DFT results

| Formula | Space group | System | Theory | Remark | Result | measured |
|---|---|---|---|---|---|---|
| Al2PAs | P-4m2 | (001)-plane biaxial strain: +4.5%, cell clamped out of plane | GW (G0W0@PBEsol) | - | calculated band gap 1.9 eV | - |
| TaWMo2 | Fm-3m | - | GGA-PBEsol | - | D(E) averaged from about 0.2 eV below to about 0.2 eV above EF 0.454 states/eV per atom; shear modulus (VRH average) 124.3 GPa; polycrystalline Young's modulus (Hill) 324.2 GPa; elastic modulus C11 486.3 GPa; elastic modulus C12 170.7 GPa; elastic modulus C44 105.9 GPa | - |
| EuGe2-type calcium disilicide | - | - | GGA-PBEsol | - | resistivity–mean free path product in the basal plane 26.02 10⁻¹⁶ Ω m²; ρ0 × λ (∥ c) 46.57 10⁻¹⁶ Ω m²; structural energy difference relative to the R-3m form 6.52 meV atom⁻¹ | - |
| cubic calcium difluoride | - | uniaxial strain ∥ [001]: +0.5% | HSE06@PBE | - | calculated minimum direct band gap 9.758 eV | unstrained CaF2 (Fm-3m): smallest direct gap = 12.1 eV (far-UV reflectance) |
| Sr3Er2O6 | R-3c | - | r²SCAN | 4f moments left out | net magnetization 0.0 μB/atom | - |
| barium hexaselenodiphosphate(IV) | P2_1/c | - | r2SCAN+rVV10 | - | net magnetization 0.0 μB/atom | - |
| TaMo2 | P-3m1 | - | PET-OMat-S (machine-learned potential) | - | elastic modulus C44 98.94 GPa; Poisson's ratio νH in the Hill approximation 0.333; longitudinal wave velocity of the polycrystalline aggregate 5.275 km/s; transverse sound velocity vt of the polycrystalline aggregate 2.641 km/s; Debye temperature from elastic constants 346.4 K | - |
| lithium nitridovanadate | I-42m | - | the RPA on the volume (on PBEsol's orbitals) | - | RPA atomic volume 9.18 Å^3/atom | Li7VN4 (P42/nmc): volume = 9.29 Å³/atom (diffraction) |